Computed values

[r2SCAN] inverse spinel Mg2SnO4 [Imma, orthorhombic], small electron polaron (remark: no self-trapped carrier was found): self-trapping energy EST = 0.00 eV
[HSE06] hexagonal ZrNiSn [P63mc, hexagonal], on the lattice of ZrPdSn: calculated electronic band gap = 0.00 eV [observed: unstrained ZrNiSn (half-Heusler, F-43m): band gap 0.5 eV (single crystal, angle-resolved photoemission spectroscopy)]
[r2SCAN+rVV10] hexagonal BaZn3Al2 [P6/mmm, hexagonal], (11-20)-oriented surface: surface formation energy = 0.84 J m⁻²
[r2SCAN] orthorhombic Hf3Cu4Si4 [Immm, orthorhombic]: elastic stiffness constant C44 = 73.4 GPa, elastic stiffness constant C55 = 86.9 GPa, elastic stiffness constant C66 = 131 GPa
[LDA] BeAg2HfS4 [I-42m]: calculated smallest direct gap = 1.828 eV
[HSE06] triclinic C22H14O [P-1, triclinic]: calculated Eg^dir = 3.29 eV, calculated SOC-corrected band gap = 3.22 eV
[r2SCAN] monoclinic Y2PdPt [P21/m, monoclinic]: Y-4d N(EF) per eV per Y atom = 0.78, Pd-4d N(EF) per eV per Pd atom = 0.10, Pt-5d N(EF) per eV per Pt atom = 0.10
[r2SCAN] B20 CoGe, (110)-oriented surface, slab: large: ΔE_F* (r2SCAN) = -0.54 eV
[r2SCAN] monoclinic Ta2Ir2SnSi [Pm, monoclinic]: energy separation between the two highest valence bands = 0.01 eV
[PBEsol + spin-orbit coupling] trigonal Zr4Sb2AsP [P-3m1, trigonal]: resistivity ρa at T = 300 K = 33 micro-ohm cm, electrical resistivity along the c axis at 300 K = 50 micro-ohm cm
[r2SCAN] monoclinic TaMn2Pt8 [C2/m, monoclinic]: Vzz(Ta) = 4.54 ×10²¹ V/m², electric field gradient asymmetry η at the tantalum nucleus = 0.51, absolute value of eQV_zz/h at the tantalum nucleus = 348 MHz, highest ν_NQR(Ta) = 72.6 MHz, Vzz(Mn) = -1.30 ×10²¹ V/m², electric field gradient asymmetry η at the manganese nucleus = 0.75
[r2SCAN] TiTa2Rh9 [P4/mmm]: avg. Bader charge (Ti) = 1.56 e, avg. Bader charge (Ta) = 1.60 e, avg. Bader charge (Rh) = -0.53 e
[r2SCAN+rVV10 with HSE06 band edges] paralaurionite (Pb(OH)Cl), N substituting for O, in the growth that favours it most: formation energy in the +3 charge state with the Fermi level at the valence band maximum = 1.53 eV, formation energy in the +2 charge state with the Fermi level at the valence band maximum = 1.45 eV, formation energy in the +1 charge state with the Fermi level at the valence band maximum = 2.38 eV, formation energy in the 0 charge state with the Fermi level at the valence band maximum = 3.49 eV, formation energy in the -1 charge state with the Fermi level at the valence band maximum = 4.62 eV
[optB86b-vdW] cubic VIr3 [Pm-3m, cubic], In substituting for vanadium, 1 in 8 (remark: doubtful: it includes the strain energy of another functional's geometry): substitution energy E_sub = 1.85 eV
[HSE06] tetragonal SrCu2O4 [I41/a, tetragonal]: calculated smallest direct gap = 2.252 eV, median optical excitation energy = 4.348 eV
[r2SCAN shifted to the HSE06 gap] orthorhombic Ca2ZnAs2 [Cmc21, orthorhombic]: calculated absorption onset energy minus bandgap = 0.21 eV, direct absorption onset at α = 10 μm⁻¹ = 2.63 eV, direct optical absorption coefficient α at λ = 589 nm = 3.5 per μm, theoretical maximum power conversion efficiency of a 0.5 μm thick solar cell from direct absorption = 24.1 %
[r2SCAN shifted to the HSE06 gap] SrHfF6 [P21/c]: static refractive index n(0) = 1.46, ε_inf = 2.13, real refractive index (589 nm) = 1.47, double refraction at long wavelengths = 0.005, birefringence Δn at 589 nm = 0.005, V-number = 95
[r2SCAN] orthorhombic Mg3Pd2Zn [Cmmm, orthorhombic]: mean atomic volume = 16.1 Å^3/atom
[r2SCAN] monoclinic Sn3(PO4)2 [P21/c, monoclinic]: first-order pressure coefficient of the electronic gap = -200 meV/GPa, calculated band-gap deformation potential dE_g/d ln V = 2.94 eV, calculated rate of change of the minimum vertical gap with the natural logarithm of volume = 3.13 eV, modulus of hydrostatic compression = 14.7 GPa
[r2SCAN] ZrCoZnAl [F-43m]: occupation n_4d per Zr atom = 3.6, centre of gravity of the occupied Zr 4d states with respect to the Fermi energy = -2.65 eV, occupation n_3d per Co atom = 7.9, centre of gravity of the occupied Co 3d states with respect to the Fermi energy = -2.14 eV, occupation n_3d per Zn atom = 9.9, centre of gravity of the occupied Zn 3d states with respect to the Fermi energy = -8.09 eV
[DD-RSH-CAM with spin-orbit coupling] tetragonal Ba2WO5 [P4mm, tetragonal]: calculated electronic band gap = 6.10 eV [observed: Ba2WO5 (Pnma): band gap 3.9 eV (powder, UV-vis diffuse reflectance)]
[DSH] monoclinic Sc2InAlN4 [Pm, monoclinic], -2% uniaxial strain along [010]: calculated smallest direct gap = 3.494 eV
[Meep, on r2SCAN+rVV10] trigonal Hg5SeS4 [P3m1, trigonal]: contrast for dense lines and spaces on the mask = 99.8 %, mask ΔBF between two pitches = 11.1 nm
[HSE06] rhombohedral Sc2Si3Ge [R-3m, rhombohedral]: lowest optical phonon frequency at Γ (imaginary shown as negative) = 74.00 cm-1
[HSE06] rhombohedral Ta2W2O11 [R-3m, rhombohedral]: calculated Eg^dir = 4.33 eV, calculated SOC-corrected band gap = 4.18 eV
[r2SCAN] Ca8Mg2Cu [C2/m]: ρλ product along the least favorable axis = 20.3 ×10⁻¹⁶ Ω m²
[BEEF-vdW] monoclinic AlInNb2O8 [Cm, monoclinic] (remark: doubtful: it includes the strain energy of another functional's geometry): mixing energy relative to AlNbO4 and InNbO4 in the C2/m structure = 47.34 meV atom⁻¹
[r2SCAN+rVV10 with HSE06 band edges] Hg2CdS3 [Cc], Hg vacancy, site 4a at 0 0.25 0.5, in the growth that favours it most (remark: further charges may be stable): formation energy for EF in the middle of the band gap = 1.68 eV
[r2SCAN] tetragonal FeIr4CuGa2 [P4/mmm, tetragonal]: abs. cross section per particle volume (small sphere in water, 400–700 nm) = 12 μm²/μm³, abs. cross section per particle volume (small sphere in water, 700–1350 nm) = 5.4 μm²/μm³
[r2SCAN+U] monoclinic Sr2CrO4 [P21/c, monoclinic]: Weiss temperature = -1.6 K
[r2SCAN] tetragonal Cu2Te2O5Cl2 [P-4, tetragonal]: O c-axis RMS displacement at 298 K = 0.095 Å, 298 K rms displacement ⟨u_⊥c²⟩^(1/2) of oxygen atoms = 0.133 Å
[r2SCAN+U] orthorhombic TiVO4 [Cmmm, orthorhombic]: average Bader volume of Ti = 6.8 Å3, average Bader volume of V = 6.8 Å3, average Bader volume of O = 11.8 Å3